DFT results

Calculations on V3Mn [R-3m, rhombohedral] with r2SCAN yield a Néel point of 958 K, a mean-field critical temperature of 1530 K, a Curie–Weiss θ of -2640 K, a magnon bandwidth W of 625 meV, a maximum spin wave speed c_max of 170 km s⁻¹ and a velocity of the slowest spin waves of 93 km s⁻¹. With r2SCAN, we obtain for AgInF6 [R-3] a Néel point of 28 K, a mean-field critical temperature of 35 K, a Curie–Weiss θ of -28 K, a magnon bandwidth W of 9.8 meV, a maximum spin wave speed c_max of 6.0 km s⁻¹ and a velocity of the slowest spin waves of 3.6 km s⁻¹. Calculations on NiSnF6 [C2/m, monoclinic] with r2SCAN+U yield a Néel point of 4.0 K, a mean-field critical temperature of 8.0 K, a Curie–Weiss θ of -14 K, a magnon bandwidth W of 3.0 meV, a maximum spin wave speed c_max of 1.8 km s⁻¹ and a velocity of the slowest spin waves of 0.30 km s⁻¹. With r2SCAN+rVV10, we obtain for CsGd2CuSe3S [Cmcm, orthorhombic] a Néel point of 10 K, a mean-field critical temperature of 15 K, a Curie–Weiss θ of -19 K, a magnon bandwidth W of 1.3 meV, a maximum spin wave speed c_max of 0.63 km s⁻¹ and a velocity of the slowest spin waves of 0.36 km s⁻¹. With r2SCAN, we obtain for TlRa2LaCu2O7 [Pmm2] a Néel point of 172 K, a mean-field critical temperature of 322 K, a Curie–Weiss θ of -312 K, a magnon bandwidth W of 424 meV, a maximum spin wave speed c_max of 130 km s⁻¹ and a velocity of the slowest spin waves of 6.0 km s⁻¹. Calculations on Fe2Al3 [I4/mmm, tetragonal] with r2SCAN (remark: The state that began with all its spins parallel has lost its moments, and lies 38 meV per spin above this order in r2SCAN, which is far less than parallel spins do in the model. So its spins don't follow the model, and none of these values can be relied on) yield a Néel point of 286 K, a mean-field critical temperature of 690 K, a Curie–Weiss θ of -1260 K, a magnon bandwidth W of 332 meV and a maximum spin wave speed c_max of 100 km s⁻¹. Calculations on LiEuPSe4 [Ama2] with r2SCAN+U yield a Néel point of 2.9 K, a mean-field critical temperature of 3.8 K, a magnon bandwidth W of 0.37 meV, a maximum spin wave speed c_max of 0.14 km s⁻¹ and a velocity of the slowest spin waves of 0.12 km s⁻¹. With r2SCAN, we obtain for Ag3IrO4 [P4122, tetragonal] a Néel point of 260 K, a mean-field critical temperature of 439 K, a Curie–Weiss θ of 238 K, a magnon bandwidth W of 210 meV, a maximum spin wave speed c_max of 28 km s⁻¹ and a velocity of the slowest spin waves of 20 km s⁻¹. With r2SCAN, we obtain for Ca3MnN3 [P63/m, hexagonal] a Néel point of 34 K, a mean-field critical temperature of 51 K, a Curie–Weiss θ of -59 K, a magnon bandwidth W of 14 meV, a maximum spin wave speed c_max of 5.5 km s⁻¹ and a velocity of the slowest spin waves of 4.6 km s⁻¹. When Ca3MnN3 (phase not stated) is measured, the Néel temperature is 85 K. Calculations on La2AgIrO6 [R-3, rhombohedral] with r2SCAN yield a Néel point of 16 K, a mean-field critical temperature of 27 K, a Curie–Weiss θ of -37 K, a magnon bandwidth W of 11 meV, a maximum spin wave speed c_max of 6.7 km s⁻¹ and a velocity of the slowest spin waves of 2.6 km s⁻¹. With r2SCAN+U, we obtain for CaLa2Cr2Ti2O12 [C2, monoclinic] a Néel point of 54 K, a mean-field critical temperature of 71 K, a Curie–Weiss θ of -46 K, a magnon bandwidth W of 21 meV, a maximum spin wave speed c_max of 8.9 km s⁻¹ and a velocity of the slowest spin waves of 6.5 km s⁻¹. With r2SCAN+U, we obtain for FeCl2F [Pnna, orthorhombic] a Néel point of 92 K, a mean-field critical temperature of 185 K, a Curie–Weiss θ of -140 K, a magnon bandwidth W of 23 meV, a maximum spin wave speed c_max of 6.6 km s⁻¹ and a velocity of the slowest spin waves of 2.9 km s⁻¹. With r2SCAN+U+rVV10, we obtain for Rb3KVCl6 [R-3c, rhombohedral] a Néel point of 0.71 K, a mean-field critical temperature of 0.98 K, a Curie–Weiss θ of -0.78 K, a magnon bandwidth W of 0.19 meV, a maximum spin wave speed c_max of 0.14 km s⁻¹ and a velocity of the slowest spin waves of 0.08 km s⁻¹. With r2SCAN+U, we obtain for Li2Co(SO4)2 [P21/c] a Néel point of 5.8 K, a mean-field critical temperature of 8.8 K, a Curie–Weiss θ of -13 K, a magnon bandwidth W of 1.9 meV, a maximum spin wave speed c_max of 1.1 km s⁻¹ and a velocity of the slowest spin waves of 0.25 km s⁻¹. Calculations on Cu2As2O7 [C2/m] with r2SCAN+U yield a Néel point of 31 K, a mean-field critical temperature of 51 K, a Curie–Weiss θ of -53 K, a magnon bandwidth W of 29 meV, a maximum spin wave speed c_max of 17 km s⁻¹ and a velocity of the slowest spin waves of 0.52 km s⁻¹. Experiment gives Cu2As2O7 (C2/c) a Néel temperature of 10 K (roughly, from the magnetic susceptibility, on a single crystal). Calculations on LaNiO2 [P4/mmm] with r2SCAN yield a Néel point of 242 K, a mean-field critical temperature of 344 K, a Curie–Weiss θ of -336 K, a magnon bandwidth W of 217 meV, a maximum spin wave speed c_max of 81 km s⁻¹ and a velocity of the slowest spin waves of 60 km s⁻¹.